DFT results

| Crystal | Space group | Case | Method | Remark | Result | experiment |
|---|---|---|---|---|---|---|
| vertical In2Se3-tet/germanium selenide heterostructure of monolayers | - | - | r2SCAN+rVV10 with HSE06 band edges | - | conduction band step from GeSe to In2Se3-tet -0.826 eV | - |
| VWCr2 | F-43m | - | r²SCAN | - | volume per atom 13.4 A^3/atom | - |
| Li2GaAlO4 | I-4 | - | DFT-LDA | - | C33 156.2 GPa; C44 87.00 GPa; Hill-averaged Poisson ratio 0.292; polycrystalline longitudinal sound velocity 6.951 km/s; transverse wave speed cT in a polycrystalline solid 3.764 km/s; Debye temperature (elastic) 578.7 K | - |
| C15 ZrFe2 | Fd-3m | - | r2SCAN+D3 | - | K0 139 GPa | bulk modulus 148.2 GPa (longitudinal and transverse sound velocities) |
| elemental silicon-I | - | pair made of a gold substitutional and the oxygen interstitial (Au_Si–O_i) | HSE | - | transition level ε(+1/0) measured from the VBM 0.28 eV; transition level ε(+1/0) measured down from the CBM 0.86 eV; transition level ε(0/-1) measured from the VBM 0.71 eV; transition level ε(0/-1) measured down from the CBM 0.44 eV | - |
| SrRhNiGa2 | I-4m2 | - | rVV10 | - | density of states N(E) averaged over approximately EF ± 0.2 eV 0.425 states/eV per atom | - |
| orthorhombic YNi2Al3 | Cmcm, no. 63 | - | r²SCAN | - | imaginary part of the interband dielectric function at 3 eV 14; imaginary part of the interband dielectric function at 5 eV 9.7 | - |
| hexagonal MgMoN2 | P6_3/mmc, no. 194 | nitrogen-on-molybdenum antisite (N_Mo) | HSE | - | transition level ε(0/-1) measured from the VBM 0.06 eV; transition level ε(0/-1) measured down from the CBM 1.18 eV; transition level ε(-1/-2) measured from the VBM 0.90 eV; transition level ε(-1/-2) measured down from the CBM 0.34 eV | - |
| monoclinic KTl3Br6 | P2_1/c, no. 14 | - | r2SCAN+rVV10 | - | ΔE(VB1–VB2) 0.00 eV | - |
| orthorhombic K2PbBr4 | Cmmm, no. 65 | - | r2SCAN+rVV10 | - | centre of gravity of the occupied Br 4p states with respect to the top of the valence band -1.34 eV | - |
| tetragonal NiRu2B2 | P4/mbm, no. 127 | - | r²SCAN | - | ħω_p 3.87 eV; RMS Fermi velocity 2.99 ×10⁵ m/s; product of electrical resistivity ρ and carrier mean free path λ 11.0 ×10⁻¹⁶ Ω m²; lowest Drude plasma frequency 3.82 eV; highest plasma frequency ωp in any direction 3.97 eV; resistivity–mean free path product along the best axis 9.80 ×10⁻¹⁶ Ω m² | - |
| cubic silver(111)/cubic gallium phosphide (110), lattice match 3 | - | - | r2SCAN+rVV10 | this method failed a lab check: work of separation | work of separation 1.23 J/m^2 | - |
| orthorhombic magnesium tellurite (MgTeO3) | Pnma, no. 62 | - | r²SCAN | - | electron effective mass m* 1.20 m₀ | - |
| cubic Cd4Be3Si3O12S | P-43n, no. 218 | - | r²SCAN | without LO-TO splitting | highest-frequency Γ mode without LO–TO splitting 1021 cm⁻¹ | - |
| Zn4STeSe2 | Pm | - | GW (G₀W₀@PBE) | - | calculated band-gap energy 1.79 eV | - |
| CoPd2Au2 | I4/mmm | - | r²SCAN | - | ΔEf -0.03 eV/atom | - |
| monoclinic In3GaN4 | Cm, no. 8 | (001) surface plane, a half layer of In termination above N, from the bulk band edges | HSE | - | surface ionization potential 5.32 eV | - |
| CaRhAl | Pnma | - | r²SCAN | - | Ca-site Vzz 1.67 ×10²¹ V/m²; calcium electric field gradient (EFG) asymmetry parameter 0.50; magnitude of CQ(Ca) 1.65 MHz; highest ν_NQR(Ca) 0.344 MHz; Rh-site Vzz -4.05 ×10²¹ V/m²; rhodium electric field gradient (EFG) asymmetry parameter 0.54 | - |
| orthorhombic Rh2B | Pnma, no. 62 | - | r²SCAN | - | superconducting pairing gap 0.29 meV; relative variation of the superconducting energy gap Δ 41 %; superconducting London penetration depth 75 nm; SC coherence length (ξ) 120 nm; phonon-enhanced Sommerfeld coefficient 7.7 mJ/(K² mol of formula units); total density of states at EF (spin up + spin down) 0.70 per eV per atom | - |
| monoclinic MgTi5N6 | C2/m, no. 12 | - | r²SCAN | - | G-modulus 201 GPa; Young's modulus 484 GPa; Poisson's ratio (μ) 0.21; crystal density 5.07 g/cm^3; bulk modulus 275 GPa; Ranganathan–Ostoja-Starzewski anisotropy index 0.02 | - |
| orthorhombic Mn3Co | Cmcm, no. 63 | - | r²SCAN | - | manganese 3d density of states at the Fermi energy per eV per manganese atom 0.37; cobalt 3d density of states at the Fermi energy per eV per cobalt atom 0.21 | - |
| orthorhombic Y3GaC3 | Pmma, no. 51 | - | r²SCAN | - | L* 69; CIELAB a* (+ red, − green) 1; CIELAB b* -3; C* 3 | - |
| cadmium dibromide (CdBr2) | - | sheet, uniaxial strain of +1% in the sheet plane, transverse to the shortest primitive vector | DFT-LDA | - | calculated direct band gap 3.286 eV | - |
| rhombohedral Sr6PdCu | R-3, no. 148 | - | r²SCAN | - | elastic stiffness constant C15 -0.2 GPa | - |